DFT results

With DFT-PBEsol, we obtain for trigonal Ce$_2$O$_2$S (P-3m1) (+3% biaxial strain in the (0001) plane, other dimensions held) a largest local magnetic moment (spin contribution) of 0.811 Bohr magnetons, an E$_{strained}$ − E$_{unstrained}$ of 24.44 meV per atom and an average of the two in-plane principal stresses (tension taken as positive) of 6.780 GPa.
Calculations on the hexagonal Gd$_2$O$_2$S(10-11) surface (P-3m1) (8.9 Å film) with DFT-HSE06 yield a largest local magnetic moment (spin contribution) of 6.937 Bohr magnetons.
Calculations on the monoclinic BiMnSe$_3$(0 1 0) surface (P2$_1$/m) (3.6 Å film) with DFT-HSE06 yield a largest local magnetic moment (spin contribution) of 3.965 Bohr magnetons.
With DFT-HSE06, we obtain for a freestanding sheet of CrSbS$_4$ (remark: not the ground state) a largest local magnetic moment (spin contribution) of 3.016 Bohr magnetons.
Calculations on tetragonal Fe$_2$PtPdNi$_2$ (P4/mmm) with DFT-HSE06 (remark: doubtful: the cells may be in different spin or electronic states, so their differences needn't come from the stated change) yield a largest local magnetic moment (spin contribution) of 3.497 Bohr magnetons.
With DFT-HSE06, we obtain for monoclinic Sr$_2$V$_3$O$_8$ (C2/m) a largest local magnetic moment (spin contribution) of 1.018 Bohr magnetons.
With HSE12s, we obtain for Ba2CoPO6 (Fm-3m) (spins alternating (001) planes) (remark: doubtful: the result may have an error that comes from the set-up or the analysis) a largest local magnetic moment (spin contribution) of 3.118 Bohr magnetons.
Calculations on the trigonal CaIr$_2$O$_6$(10-11) surface (P-31m) (6.6 Å film) with DFT-r2SCAN (remark: doubtful) yield a largest local magnetic moment (spin contribution) of 0.779 Bohr magnetons.
Calculations on orthorhombic ZrTaVMoS$_8$ (Pmm2) with HSE12s yield a largest local magnetic moment (spin contribution) of 1.139 Bohr magnetons.
Calculations on a freestanding sheet of MnPdO$_4$ with r2SCAN+rVV10 yield a largest local magnetic moment (spin contribution) of 2.716 Bohr magnetons.
With PBE0-1/3, we obtain for tetragonal FePb$_2$TaO$_6$ (I4/m) (remark: not the ground state) a largest local magnetic moment (spin contribution) of 4.308 Bohr magnetons. When FePb2TaO6 (alloy, R3m) is measured, the ordered moment is 3.08 μB (for Fe, 10 K, neutron powder diffraction).
With PBE0-1/3, we obtain for monoclinic Cr$_2$Br$_7$Cl (Cm) (on the lattice of Mo2Br7Cl) a largest local magnetic moment (spin contribution) of 2.940 Bohr magnetons.